{"formula": "rhombohedral MoSr3O6", "sg": "R-3", "case": "(21-34) surface", "xc": "r2SCAN meta-GGA", "valence band maximum below the vacuum level [eV]": 4.02}
{"formula": "tetragonal FeMgGe", "sg": "P4/nmm", "xc": "DFT (PBEsol)", "maximum local magnetic moment [Bohr magnetons]": 1.21, "magnetization [T]": 0.00, "magnitude of the spin polarization at the Fermi level [%]": 0.00, "lowest energy among non-FM spin configurations, referenced to FM [meV per magnetic atom]": -35}
{"formula": "Ti5V3O16", "sg": "P1", "xc": "HSE06 hybrid DFT", "net magnetization [μB per atom]": 0.12}
{"formula": "triclinic Bi2Ba8O11", "sg": "P-1", "xc": "r2SCAN meta-GGA", "bulk modulus K [GPa]": 54}
{"formula": "cubic Y4C3", "sg": "I-43d", "case": "carbon 1s core state, reference: graphite, in space group 194", "xc": "r2SCAN meta-GGA", "binding energy E_B (E_VBM = 0) [eV]": 281.26, "XPS binding energy shift [eV]": -3.14, "core-level shift in the initial-state approximation [eV]": -1.85, "screening contribution to ΔE_B [eV]": -1.28}
{"formula": "monoclinic SrPbO2H2Br2", "sg": "Cm", "xc": "r2SCAN meta-GGA", "ΔE_hull [meV per atom]": 0.0, "cohesive energy [eV/atom]": 3.90, "ρ [g/cm^3]": 5.19, "SOC-corrected formation energy [eV/atom]": -1.657}
{"formula": "monoclinic ZrSrGe2O7", "sg": "C2", "case": "negative charge carriers (e⁻)", "xc": "HSE06 + SOC", "maximum PF/τ at 300 K [×10¹⁰ W/(m K² s)]": 2.8, "maximum PF/τ at 600 K [×10¹⁰ W/(m K² s)]": 7.6, "maximum PF/τ at 900 K [×10¹⁰ W/(m K² s)]": 13}
{"formula": "trigonal Ga2Mg2SeS4", "sg": "P-3m1", "case": "V_Ga center", "xc": "r²SCAN+rVV10 with HSE06 band edges", "remark": "further charges may be stable", "unpaired electron count at charge -1": 0.00, "unpaired electron count at charge -2": 1, "unpaired electron count at charge -3": 0.00}
{"formula": "tetragonal Rh8Hf", "sg": "I4/mmm", "xc": "r2SCAN meta-GGA", "small-sphere absorption in water over the 400–700 nm range [μm²/μm³]": 11, "small-sphere absorption in water over the 700–1350 nm range [μm²/μm³]": 2.1}
{"formula": "monoclinic Sn3NiF9", "sg": "Cc", "xc": "r²SCAN+U", "effective mass of holes at 6° to the a-axis [m_0]": 1.7, "m_h* (∥ b) [m_0]": 3.9, "hole effective mass at 6° from the normal to the ab plane [m_0]": 15}
{"formula": "largely disordered Zn3Au gate electrode on Al2O3, with 4.5 O/nm² at the interface", "xc": "r2SCAN meta-GGA", "remark": "a learned potential made the glass", "work function of the metal surface exposed by separating the interface [eV]": 5.178}
{"formula": "NaCl-type YbSe", "experimental value": "volume 26.09 Å³/atom (diffraction)", "xc": "B3LYP", "volume per atom [A^3/atom]": 27.6}
{"formula": "hexagonal MoTi7N8", "sg": "P63/mmc", "xc": "r2SCAN meta-GGA", "ρ [g/cm^3]": 5.91, "formation energy ΔE_cp relative to the most competing phases [meV per atom]": 44, "cohesive energy [eV/atom]": 6.52, "Fermi-level density of states [per eV per atom]": 0.46}
{"formula": "monoclinic RaMnP2O8", "sg": "C2/m", "xc": "r²SCAN+U", "AFM ordering temperature (T_N) [K]": 2.8, "mean-field estimate of the ordering temperature [K]": 19, "θ_CW [K]": -23}
{"formula": "Ca5Mg", "sg": "P-62m", "xc": "MACE-MPA-0 (machine-learned potential)", "ΔE_f [eV/atom]": 0.01}
{"formula": "hexagonal Sn2Mn6ScGe4", "sg": "P6/mmm", "xc": "r2SCAN meta-GGA", "⟨V_Bader⟩(Sc) [Å3]": 11.2, "⟨V_Bader⟩(Mn) [Å3]": 12.2, "⟨V_Bader⟩(Sn) [Å3]": 20.5, "⟨V_Bader⟩(Ge) [Å3]": 18.1}
{"formula": "trigonal Ca2GeBr6", "sg": "P-31m", "xc": "HSE06 hybrid DFT", "calculated VBM–CBM gap [eV]": 4.23}
{"formula": "double perovskite MoZnBa2O6", "case": "Zn_Ba center", "xc": "HSE06 hybrid DFT", "(0/2+) CTL above the VBM [eV]": 0.91, "(0/2+) CTL below the CBM [eV]": 2.71, "acceptor ionization energy (−/0) [eV]": 3.47, "(−/0) CTL below the CBM [eV]": 0.16}
{"formula": "orthorhombic CsBe4B3O9", "sg": "Pnma", "case": "(001) surface", "xc": "r2SCAN meta-GGA", "E_surf [J/m^2]": 0.82}
{"formula": "Rb2TiTeO6", "sg": "R3", "case": "at 600 K", "xc": "r2SCAN meta-GGA", "lattice contribution to the thermal conductivity along a within one grain of size 100 nm [W/(m K)]": 1.8, "lattice thermal conductivity κ_L of an individual 100 nm crystallite along the b axis [W/(m K)]": 1.8, "intragrain lattice thermal conductivity along c for a grain size of 100 nm [W/(m K)]": 0.85}
{"formula": "ZnCuSi", "sg": "F-43m", "xc": "DFT (PBEsol)", "remark": "without LO-TO splitting", "highest phonon wavenumber at q = 0 (without LO–TO splitting) [1/cm]": 305}
{"formula": "ScTi2SnN", "sg": "P4/mmm", "xc": "r2SCAN meta-GGA", "density of states at the Fermi energy including spin-orbit interaction [per eV per atom]": 0.77}
{"formula": "orthorhombic MoPdRb2S4", "sg": "Fddd", "xc": "HSE06 hybrid DFT", "calculated minimum direct energy gap [eV]": 1.58, "calculated E_g (with SOC) [eV]": 1.31}
{"formula": "tetragonal AlAu6Ca", "sg": "P4/mmm", "xc": "r2SCAN meta-GGA", "mean Bader effective charge Q_B of Ca [e]": 1.49, "mean Bader effective charge Q_B of Au [e]": -0.59, "mean Bader effective charge Q_B of Al [e]": 2.07}
{"formula": "rhombohedral InAu2RhBa6", "sg": "R3", "xc": "r2SCAN meta-GGA", "5p orbital population per Ba atom (occupied states)": 6.0, "occupied Ba 5p band center relative to the Fermi level [eV]": -14.30, "4d orbital population per Rh atom (occupied states)": 9.1, "occupied Rh 4d band center relative to the Fermi level [eV]": -1.78, "5d orbital population per Au atom (occupied states)": 9.8, "occupied Au 5d band center relative to the Fermi level [eV]": -4.65}
{"formula": "tetragonal PbLa2Se", "sg": "I41/amd", "xc": "r²SCAN+rVV10", "N_5d(E_F) of La in states/(eV·La atom)": 0.20, "N_4f(E_F) of La in states/(eV·La atom)": 0.046, "N_6s(E_F) of Pb in states/(eV·Pb atom)": 0.001, "N_6p(E_F) of Pb in states/(eV·Pb atom)": 0.28, "N_4p(E_F) of Se in states/(eV·Se atom)": 0.028}
{"formula": "CuInSeS", "sg": "Pmm2", "case": "1 + 1 superlattice", "xc": "DFT (PBEsol)", "volume per atom [A^3/atom]": 22.4}
{"formula": "cubic CoSbS", "sg": "P213", "xc": "r2SCAN meta-GGA", "remark": "signs depend on the cell's orientation", "frequency-doubling coefficient d14 [pm/V]": -57.2}
{"formula": "orthorhombic Ir2Rh3La2B4", "sg": "Fmmm", "xc": "r2SCAN meta-GGA", "lightness (L*)": 75, "CIELAB a*": 0.00, "CIELAB b*": 4, "CIELAB chroma C*": 4}
{"formula": "PtGe2 (010)/Cu (100) interface, coincidence cell 2", "xc": "r²SCAN+rVV10", "work of separation [J/m^2]": 2.70, "shortest distance across the interface [angstrom]": 2.37, "work function difference (PtGe2 minus Cu) [eV]": 0.324}
{"formula": "CaOsRuO6", "sg": "P312", "xc": "DFT (PBEsol)", "remark": "doubtful", "bulk modulus K [GPa]": 104}
{"formula": "orthorhombic ZrGeTe3Se", "sg": "Cmc21", "xc": "r²SCAN + SOC", "remark": "The undoped crystal's own electrons and holes change the coefficient by 10 μV/K or more up to 10¹⁸ per cm³ at 600 K and up to 10¹⁹ at 900 K, and the second set's often at heavier doping and lower temperature too. Those values hang on the gap, and on giving electrons and holes the same relaxation time. r2SCAN usually makes a gap too narrow. HSE06 gives these bands a gap of 0.84 eV", "intrinsic Seebeck coefficient along the a axis at 300 K [μV/K]": -302, "intrinsic Seebeck coefficient along the a axis at 600 K [μV/K]": -167, "intrinsic Seebeck coefficient along the a axis at 900 K [μV/K]": -69, "undoped b-axis Seebeck coefficient at 300 K [μV/K]": 161, "undoped b-axis Seebeck coefficient at 600 K [μV/K]": 95, "undoped b-axis Seebeck coefficient at 900 K [μV/K]": 70}